GdGa2 (AlB2 type, P6/mmm, 3 atoms per cell, X-ray diffraction) | experimental | volume of the unit cell 63.89 Å³
UAu2Si2 (ThCr2Si2 type, I4/mmm, 10 atoms per cell, annealed at 500 C, X-ray powder diffraction) | experimental | volume of the unit cell 183.3 Å³
RbMnH4Cl3O2 (P-1, 22 atoms per cell, diffraction) | experimental | volume of the unit cell 358.7 Å³
PtSn (niggliite, P63/mmc, Z = 2) | experimental | volume of the unit cell 79.08 Å³
SrTi2O5 (Cmm2, Z = 8, diffraction) | experimental | volume of the unit cell 1578 Å³
Be13Sb (NaZn13 type, Fm-3c, 112 atoms per cell, X-ray diffraction) | experimental | volume of the unit cell 1014 Å³
Pa (I4/mmm, 2 atoms per cell, diffraction) | experimental | volume of the unit cell 49.88 Å³
AgInTe2 (chalcopyrite, I-42d, 16 atoms per cell) | experimental | volume of the unit cell 515.4 Å³
ScCd3 (P63/mmc, 8 atoms per cell, diffraction) | experimental | volume of the unit cell 168.4 Å³
CeMg3 (cubic BiF3-type, Fm-3m, 16 atoms per cell, single crystal, powder X-ray diffraction) | experimental | volume of the unit cell 408.8 Å³
ThCu2 (P6/mmm, Z = 1, diffraction) | experimental | volume of the unit cell 57.06 Å³
TiS (R-3m, hexagonal axes, 18 atoms per cell, diffraction) | experimental | volume of the unit cell 267.5 Å³
NaCu4S4 (P-3m1, Z = 1) | experimental | volume of the unit cell 153.3 Å³
ThIn (Pbcm, Z = 12, diffraction) | experimental | volume of the unit cell 701.3 Å³
Cs2Nb6TiO18 (P-3m1, 27 atoms per cell, X-ray powder diffraction) | experimental | volume of the unit cell 402.4 Å³
BaLu2CuO5 (Pnma, 36 atoms per cell, diffraction) | experimental | volume of the unit cell 474.4 Å³